Simulation summary

| Crystal | Space group | System | Theory | Volume [Å³ per atom] | expt. |
|---|---|---|---|---|---|
| GeSiC | P3m1 | - | DFT (PBEsol) | 13.8 | - |
| CuC10N2H6I4Br2 | P-1 | - | r2SCAN+rVV10 | 17.5 | volume 18.18 Å³/atom (293 K, diffraction) |
| CsRb2TcCl8 | P2/m | - | r2SCAN+rVV10 | 28.9 | - |
| SbP4O12 | P-1 | - | DFT (r2SCAN) | 13.7 | - |
| FeCr2S4 | C2/m | under 12 GPa pressure | hybrid DFT (HSE06) | 12.3 | FeCr2S4 (Fd-3m) at ambient pressure: volume 17.83 Å³/atom (diffraction) |
| Ca(O2)Br | C2/m | - | DFT (r2SCAN) | 19.7 | - |
| wurtzite HgTe | - | - | r2SCAN0 | 34.5 | HgTe (F-43m): volume 34.01 Å³/atom (diffraction) |
| 1T-TaS2 | - | - | r2SCAN+rVV10 | 19.5 | TaS2 (Fmm2): volume 35.06 Å³/atom (diffraction) |
| BaEr2ZnO5 | Pnma | - | DFT (r2SCAN) | 13.4 | volume 13.70 Å³/atom (diffraction) |
| ordered Hf0.5Zr0.5N | P63/mmc | - | rSCAN | 11.8 | - |
| Si3GeN4O2 | P1 | - | r2SCAN+D3(BJ)-ATM | 11.6 | - |
| LaRuIrSi2 | I-4m2 | - | DFT (r2SCAN) | 17.8 | - |
| CuBe3CoO5 | P63mc | - | r2SCAN+U | 8.0 | - |
| Tl4GeCl6 | Cc | - | r2SCAN+rVV10 | 29.7 | - |
| Po3Se4 | C2/c | - | r2SCAN+rVV10 | 28.9 | - |
| Au3Ag4Cu2Bi3 | P3m1 | - | r2SCAN+D3(BJ) | 20.1 | - |